Calculated properties

When BaRuO3 (R-3m) is measured, the volume is 13.78 Å³/atom (diffraction). According to SevenNet-0 (machine-learned potential), cubic perovskite BaRuO3 (space group Pm-3m) has a V/N of 13 Å3/atom.

According to r²SCAN, Pd₃PtAu₂ (space group Cmmm, #65) has a V/N of 16 Å3/atom.

Measurements on YbS (Fm-3m) find a volume of 22.87 Å³/atom (diffraction). According to GGA-PBE, rock-salt YbS (space group Fm-3m) has a V/N of 22 Å3/atom.

According to PET-OMat-S (machine-learned potential), Y2GaSn2 (space group Immm) has a V/N of 26 Å3/atom.

At the GGA-PBEsol level, Sb₂CrO₂S₃ (space group I4/mmm, #139) (spins alternating (110) planes) shows a V/N of 16 Å3/atom.

At the r²SCAN level, Ti₃Cu₂In₂ (space group Cmmm, #65) shows a V/N of 17 Å3/atom.

According to HSE, Pb₂SeTe (space group P3m1, #156) (at 0.5 GPa) has a V/N of 39 Å3/atom.

At the r2SCAN0 level, Ca₃V₂O₈ (space group Cmce, #64) shows a V/N of 14 Å3/atom.

At the r2SCAN+rVV10 level, CdF₂·H₂O (space group Cmc2₁, #36) shows a V/N of 9 Å3/atom.

According to r²SCAN, BaSiO₃ (space group C2/c, #15) has a V/N of 17 Å3/atom.

According to r2SCAN+U, RaMn(PO₄)F₂ (space group P2₁/c, #14) has a V/N of 14 Å3/atom.

As measured, DyVO4 (I41/amd) has a volume of 13.34 Å³/atom (diffraction). According to r²SCAN, scheelite DyVO₄ has a V/N of 12 Å3/atom.

According to r²SCAN, LaNiRhSnP (space group P4/nmm) has a V/N of 18 Å3/atom.

At the PET-OMat-S (machine-learned potential) level, CoIr₃ (space group Pm3̄m, #221) shows a V/N of 14 Å3/atom.

At the r²SCAN level, MgZr₂Ta (space group Cmmm, #65) shows a V/N of 22 Å3/atom.

In experiments on Ba2Mg3Al (P63/mmc), the volume is 29.41 Å³/atom (293 K, diffraction). At the LDA level, Ba₂Mg₃Al (space group R3̄m, #166) shows a V/N of 29 Å3/atom.

At the r2SCAN+rVV10 level, Mg₄HfN₄ (space group Pnnm, #58) shows a V/N of 12 Å3/atom.

At the r2SCAN+U level, Li₁₂Fe₄TaO₃(HPO₄)₃(PO₄)₄(OH) (space group P1, #1) shows a V/N of 10 Å3/atom.

When BaV4O9 (P2/c) is measured, the volume is 11.71 Å³/atom (200 K, diffraction). At the r2SCAN+U level, BaV4O9 (space group P4/n) shows a V/N of 15 Å3/atom.

In experiments on unstrained Sr2CuO3 (Immm), the volume is 14.54 Å³/atom (diffraction). According to HISS, Sr₂CuO₃ (space group Immm, #71) (+1% uniaxial strain along [001]) has a V/N of 14 Å3/atom.

According to r2SCAN+U, La₃Co₂ScO₉ (space group P3̄m1, #164) has a V/N of 12 Å3/atom.

At the HSE level, NbRu₂Co (space group Pmm2, #25) shows a V/N of 13 Å3/atom.

According to r²SCAN, ZrSc3In2Al2 (space group I4mm) has a V/N of 21 Å3/atom.

According to HSE03, PtIr₂Cu₃ (space group P6̄m2, #187) (+1.5% biaxial strain in the (0001) plane) has a V/N of 14 Å3/atom.

According to PET-MAD-S 1.6+D3(BJ) (machine-learned potential), TlGaSSe (space group P6₃mc, #186) has a V/N of 26 Å3/atom.

According to r²SCAN, Sc₂ZrO (space group Cmmm, #65) has a V/N of 18 Å3/atom.

In the lab, CuC10N4H4S4Cl2 (P-1) shows a volume of 13.74 Å³/atom (298 K, diffraction). According to r2SCAN+rVV10, CuC₁₀N₄H₄S₄Cl₂ (space group P1̄, #2) has a V/N of 13 Å3/atom.

At the HSE level, Mg4Bi2O (space group I4/mmm) shows a V/N of 20 Å3/atom.

At the SevenNet-0 (machine-learned potential) level, ZnSnSe (space group R3m, #160) (remark: doubtful: it relaxed to a cell whose proportions differ from the given one's by over 8%) shows a V/N of 30 Å3/atom.

At the GGA-PBEsol level, Au₂AgBi₃In₂ (space group C222, #21) shows a V/N of 24 Å3/atom.

According to r²SCAN, Bi3Ir3O11 (space group Pn-3) has a V/N of 12 Å3/atom.

At the r2SCAN+rVV10 level, Cu₄CrSe₅ (space group R3̄m, #166) shows a V/N of 19 Å3/atom.